Calculated properties

formula & space group & system & lab value & theory & volume [Å³ per atom] \\
\hline
Sc2HfB6 & P6/mmm, hexagonal & - & - & r2SCAN & 10 \\
Pd6AgAs & C2/m, monoclinic & - & - & r2SCAN & 15 \\
Cr5Si3 & I4/mcm, tetragonal & - & volume 12.18 Å³/atom (diffraction) & LDA & 11 \\
LaRuGe & P4/nmm, tetragonal & - & - & MACE-MPA-0 (machine-learned potential) & 22 \\
Hg3ZrS2F6 & P-3m1 & - & - & r2SCAN & 19 \\
ScCo3C & Pm-3m, cubic & - & - & r2SCAN & 11 \\
Rb4Au4Se2TeS & Imm2, orthorhombic & - & - & PBEsol & 33 \\
TlPbBr3 & R-3c, rhombohedral & - & - & PBEsol & 36 \\
BaIr2O6 & R3 & - & - & r2SCAN & 15 \\
Mo2Re2O13 & Cmc21 & - & - & r²SCAN+U+rVV10 & 13 \\
V6NiP & P-3, trigonal & - & - & r2SCAN & 12 \\
CdAs2 & I4122 & -2% biaxial strain in the (001) plane & - & PBEsol & 24 \\
BeCd2HgS4 & I-42m, tetragonal & - & - & r2SCAN & 22 \\
TlZnBe3F9 & P-6c2, hexagonal & - & - & r2SCAN & 13 \\
Zn3Te2Se & Cc & - & - & r²SCAN+rVV10 & 26 \\
W2MoAl7Co & Cm, monoclinic & - & - & r2SCAN & 14 \\
Ru6Al5Si & Cmmm & - & - & HSEsol & 13 \\
AgInSn2 & R3m, rhombohedral & - & - & r2SCAN & 26 \\
AcAs & Fm-3m & - & - & LAK & 35 \\
ScAsS & Pnma & - & - & r²SCANh & 20 \\
r-boron nitride & R3m, rhombohedral & +1.5% [11-20] uniaxial strain & unstrained BN (F-43m): volume 5.91 Å³/atom (diffraction) & rev-vdW-DF2 & 9 \\
Nb2Ta2CN3 & Pm, monoclinic & - & - & SevenNet-l3i5 (machine-learned potential) & 11 \\
ilmenite-type CuVO3 & R-3, rhombohedral & - & - & LDA+U & 10 \\
Ta5Ga2Al & I4/mcm & - & - & r2SCAN & 17 \\
ZrAu6Ga & C2/m, monoclinic & - & - & r2SCAN & 18 \\
1T-iridium ditelluride & - & - & IrTe2 (C2): volume 23.77 Å³/atom (100 K, diffraction) & rev-vdW-DF2 & 25 \\
Sb2Po2Te & R-3m, rhombohedral & - & - & r²SCAN+rVV10 & 34 \\
Zr3V3Ir2 & Pmm2, orthorhombic & - & - & PET-MAD-S 1.6 (machine-learned potential) & 17 \\
K6Br5Cl & C2/m, monoclinic & - & - & r²SCAN+rVV10 & 34 \\
HfMnAu4 & P4/mmm, tetragonal & - & - & r2SCAN & 18 \\
Cs2Tl2NiPdSe4 & Pmm2 & 1 + 1 superlattice & - & MACE-MPA-0+D3(BJ) (machine-learned potential) & 29 \\
ScTaPt2 & Amm2, orthorhombic & - & - & r2SCAN & 17 \\